[DFT (r2SCAN)] SnZn4Ca2Ge3 (No. 115): calculated electronic band gap = 0.00 eV
[r²SCAN+rVV10] La2SbTe (No. 59): calculated electronic band gap = 0.00 eV
[DFT (r2SCAN)] Zn4Mn4Ba3As4Te5 (No. 115): calculated electronic band gap = 0.79 eV
[DFT (r2SCAN)] MgTi11B24 (R-3m): calculated electronic band gap = 0.00 eV
[DD-RSH-CAM] SnMg2GeN4 (No. 31): calculated electronic band gap = 3.33 eV
[hybrid DFT (HSE06)] Zn5SSe2Te2 (No. 119), (100) slab, 4.1 Å film: calculated electronic band gap = 2.67 eV
[r²SCAN0] corundum-type Rh2O3, on the r2SCAN structure: calculated electronic band gap = 3.66 eV; vs observed: optical gap 1.22 eV (Rh2O3-I, corundum, indirect, weak transition near 830 nm, reflectance)
[r²SCAN+U] CoSnP2O8 (No. 11): calculated electronic band gap = 2.70 eV
[hybrid DFT (HSE06)] Ga4In2PtPdLa2 (No. 21): calculated electronic band gap = 0.00 eV
[PBE0] In3AlNP3 (No. 8): calculated electronic band gap = 1.11 eV
[DD-r²SCANH] BiAuKRb (No. 40): calculated electronic band gap = 1.75 eV
[AM05] RhMn (No. 221), +2.4% biaxial strain in the (110) plane: calculated electronic band gap = 0.00 eV
[r²SCAN+U] Fe4CoMgO8 (No. 160): calculated electronic band gap = 1.31 eV
[DFT (r2SCAN)] Zr3As4 (I-43d): calculated electronic band gap = 0.00 eV
[hybrid DFT (HSE06)] CuDySi (No. 194) (remark: 4f levels left out): calculated electronic band gap = 0.00 eV
[BEEF-vdW] Co3NiSr4 (No. 25): calculated electronic band gap = 0.00 eV
[hybrid DFT (HSE06)] PbZrO4 (I41md): calculated electronic band gap = 2.28 eV
[DFT (r2SCAN)] V2B (I4/mcm): calculated electronic band gap = 0.00 eV
[hybrid DFT (HSE06)] ZnNi3Si2 (No. 1): calculated electronic band gap = 0.00 eV
[hybrid DFT (HSE06)] orthorhombic SiP2 (Pbam): calculated electronic band gap = 1.87 eV; vs observed: optical gap 1.89 eV (300 K, optical absorption)
[hybrid DFT (HSE06)] Nb2Sn4Hf2O13 (No. 4): calculated electronic band gap = 2.24 eV
[hybrid DFT (HSE06)] Np2BiNa3Se6 (No. 12): calculated electronic band gap = 2.39 eV
[hybrid DFT (HSE06)] C6H12Cl2CuN4O4 (No. 14): calculated electronic band gap = 3.88 eV
[hybrid DFT (HSE06)] TaCu2LiTe4 (No. 111): calculated electronic band gap = 1.65 eV